| crystal | symmetry | system | experiment | functional | remark | result |
|---|---|---|---|---|---|---|
| NaBaAgGeS₄ | I-4 | - | - | r2SCAN | - | effective mass of electrons 0.61 mₑ |
| SrPd₅Si₂ | Immm | - | - | r2SCAN | - | density of states at the Fermi level 0.38 per eV per atom |
| Hf5Ir | Cmmm | at 4 GPa | - | LDA | - | average DOS within approximately ±0.2 eV of the Fermi level 1.263 states/eV per atom |
| Ba₄Sr₃Mg₂ | C2/m | - | - | r2SCAN | - | μ_0M_s 0.001 T; spin polarization at EF -4 % |
| La₃VN₅ | I4/mcm | - | - | r2SCAN | - | μ_0M_s 0.085 T; spin polarization at EF -89 % |
| Li₂PaUN₄ | I-4m2 | - | - | r2SCAN | - | mh (∥ ab) 0.97 mₑ |
| TaV5N3 | Cm | - | - | r2SCAN | - | ρ_calc 8.112 g/cm3; average nearest-neighbour interatomic distance 1.981 Å; lattice constant a 4.963 Å; b lattice parameter 8.556 Å; c-axis lattice parameter 4.607 Å; angle between the a and c axes of the conventional cell 91.39 ° |
| RbWO₃ | Pm-3m | - | - | r2SCAN | - | E_f -2.22 eV atom⁻¹ |
| tetragonal CuInS₂ (110) on a cubic K₂Se (110) substrate | - | - | - | r2SCAN+rVV10 | - | work of separation 0.818 J/m^2; shortest distance across the interface 2.63 Å; interface dipole barrier 2.36 eV |
| La₂FeHgO₆ | R-3 | ordered R-3 structure with 57% unlike-atom pairs | - | PBEsol | doubtful | magnetization M 0.20 μB/atom |
| Mo12Fe12C5 | F-43m | - | - | PBEsol | - | E_f -0.06 eV atom⁻¹ |
| AlPO4 | P6222 | electrons | - | r2SCAN + spin-orbit coupling | - | maximum PF/τ at room temperature 3.0 ×10¹⁰ W/(m K² s); maximum PF/τ at 900 K 17 ×10¹⁰ W/(m K² s) |
| ScSnSbS₅ | P2₁/m | - | - | r2SCAN+rVV10 | - | theoretical Eg^dir 1.93 eV |
| LuTa₃O₉ | Pnma | - | - | HSE06 | - | theoretical VBM–CBM gap 4.29 eV |
| LiBaGaSb₂ | I-4m2 | - | - | PBEsol | without LO-TO splitting | maximum zone-center phonon frequency (no LO-TO splitting) 320 cm⁻¹ |
| Na3Ba3P2Bi | P-62m | at 3 GPa | - | r2SCAN | - | effective mass of electrons 0.32 mₑ |
| smithsonite (ZnCO₃) | R-3c | pressure: 3 GPa | ZnCO3 (R-3c): thermal conductivity = 3.47 W/(m K) (polycrystal, 308 K, Birch-type apparatus on machined disks); ZnCO3 (smithsonite, R-3c) at ambient pressure: thermal conductivity = 2.56 W/(m K) (298 K) | r2SCAN | - | lowest zone-center optical phonon frequency (negative if imaginary) 155.7 cm⁻¹; isotropic average of the lattice thermal conductivity tensor at room temperature 6.856 W m⁻¹ K⁻¹; phonon thermal conductivity κph in the plane normal to c at room temperature 6.671 W m⁻¹ K⁻¹; phonon thermal conductivity along the c-axis at room temperature 7.223 W m⁻¹ K⁻¹; average lattice thermal conductivity of the isotopically pure crystal at room temperature 6.981 W m⁻¹ K⁻¹ |
| Ti₅Mo₄ | P-3m1 | -2.4% isotropic strain within the (10-10) plane | - | MS-B86bl | - | average DOS within approximately ±0.2 eV of the Fermi level 1.116 states/eV per atom |
| Cu2MgSiTe3S | Cm | Si vacancy, in the growth that favours it most | - | r2SCAN+rVV10 with HSE06 band edges | - | charge-state +1 formation energy (EF at the VB maximum) 2.59 eV; charge-state -3 formation energy (EF at the VB maximum) 5.37 eV |
| ThCoGe | Cmcm | - | - | r2SCAN | - | distance between the nearest cobalt and germanium atoms 2.39 Å; distance between the nearest thorium and cobalt atoms 3.06 Å |
| Cr₃Sb(PO₄)₄ | Pm | - | - | r2SCAN+U | - | μ_0M_s 0.38 T |
| NaAlO₂ | Pna2₁ | - | - | r2SCAN | - | ferroelectric switching barrier (upper bound) 83.1 meV/atom; polar well depth ΔE per atom (upper bound) 83.1 meV/atom; upper bound on the theoretical polarization switching field 287 MV/cm; nonpolar reference energy per atom above the polar state 83.1 meV/atom |
| Li₂Cd₃(SeO₃)₄ | P-1 | - | - | r2SCAN | - | convex hull distance ΔE_hull 1 meV/atom; cohesion energy 3.69 eV atom⁻¹; ρ_calc 4.60 g/cm3 |
| Sc₃RuAg₂ | P4/mmm | - | - | r2SCAN | - | interband ε2 at 0.5 eV 45; interband ε2 at 0.75 eV 20; interband ε2 at 1 eV 16; interband ε2 at 1.25 eV 20; interband ε2 at 1.5 eV 14; interband ε2 at 2 eV 14 |